DFT results

| formula | symmetry | case | method | result | measured |
|---|---|---|---|---|---|
| tetragonal LiFeAs | P4/nmm | (100) facet, 3.8 Å film | PBEsol | density of states N(E) averaged over approximately EF ± 0.2 eV 0.547 states/eV per atom; near-EF spin polarization 4.28 %; largest on-site spin moment 2.113 μB | - |
| trigonal TiTaCN | P3m1 | on the lattice of ZrTaCN | AM05 | density of states N(E) averaged over approximately EF ± 0.2 eV 0.306 states/eV per atom; mean Fermi speed 3.813 10⁵ m/s | - |
| fcc Ir | Fm-3m | +2.25% shear strain between [001] and [110] | PBE | density of states N(E) averaged over approximately EF ± 0.2 eV 0.962 states/eV per atom; mean Fermi speed 7.532 10⁵ m/s; ħω_p (directional average) 10.40 eV; direction-averaged ρλ 3.728 10⁻¹⁶ Ω m²; strain energy per atom 5.968 meV atom⁻¹; τ_shear 5.891 GPa | Ir (Fm-3m): product of resistivity and mean free path = 3.8 10⁻¹⁶ Ω m² (film, 295 K, by Fuchs' model, Fuchs-Sondheimer fit of resistivity against thickness) |
| rock-salt LaSe | Fm-3m | +1.5% biaxial strain in the (001) plane, other dimensions held | PBE | density of states N(E) averaged over approximately EF ± 0.2 eV 0.640 states/eV per atom; mean Fermi speed 6.512 10⁵ m/s; strain energy per atom 7.072 meV atom⁻¹; average in-plane normal stress (+ tensile, − compressive) 2.554 GPa | - |